DFT results

- hcp Al in P63/mmc, no. 194: WC volume 16 Å³ per atom; vs observed: Al (Fm-3m): volume 16.60 Å³/atom (diffraction)
- fluorite-type PtAl2 in Fm-3m: PBE volume 17 Å³ per atom; vs observed: volume 17.20 Å³/atom (diffraction)
- trigonal SnGe2Te3 in P3m1, no. 156: r2SCAN electronic permittivity 39.44
- LiHgN in F-43m: B3LYP (remark: doubtful: the k-mesh, or the interpolation on it, may be too coarse) calculated smallest direct gap 0.407 eV
- Pb3O2(CO3) in Pnma: r2SCAN+rVV10 density 7.99 g/cm³, energy above competing phases 11 meV/atom, cohesive energy 4.89 eV/atom
- tetragonal Ni4MnAg3 in I4/mmm, no. 139: PBEsol density of states within about 0.2 eV of the Fermi level 0.989 states/eV per atom, spin polarisation near the Fermi level -55.83 %, largest spin moment on one atom 3.645 μB
- rhombohedral LiPdH2 in R-3m, no. 166: r2SCAN resistivity at 300 K of a square wire 8 nm wide in r2SCAN 8.8 μΩ cm
- monoclinic ordered SrHf0.5Zr0.5O3 in P21/m, no. 11: r2SCAN volume 14 Å³ per atom
- monoclinic KCuSc2Te4 in P2/m, no. 10: r2SCAN+rVV10 magnetic moment 0.0 μB per atom
- orthorhombic LaBi3S6 in Pmn21, no. 31: r2SCAN+rVV10 (remark: without LO-TO splitting) highest zone-center phonon 313 cm⁻¹
- orthorhombic MnFe2O3(OH)3 in Pmn21, no. 31: r2SCAN+U magnetic moment 0.0 μB per atom
- orthorhombic Cd2ZnTe3 in Imm2, no. 44: r2SCAN+rVV10 calculated band gap 1.3 eV
- rhombohedral Cr2Ru2Ge in R-3m, no. 166: PBEsol largest atomic moment 2.04 μB, magnetisation 0.06 T, size of the spin polarisation at Fermi level 13 %, lead of parallel spins over the best other order -44 meV per magnetic atom
- cubic BeWO4 in F-43m, no. 216: GW (G0W0 from PBE) calculated smallest direct gap 7.156 eV
- rhombohedral NpB2C in R-3m, no. 166: PBE density 10.22 g/cm³, energy above competing phases 32 meV/atom, cohesive energy 6.67 eV/atom, states at Fermi level 1.10 per eV per atom
- cubic CoSbS in P213, no. 198: PBEsol calculated band gap 0.5 eV; vs observed: CoSbS (Pbca): band gap 0.69 eV (thermal gap from high-temperature resistivity, Arrhenius fit of resistivity)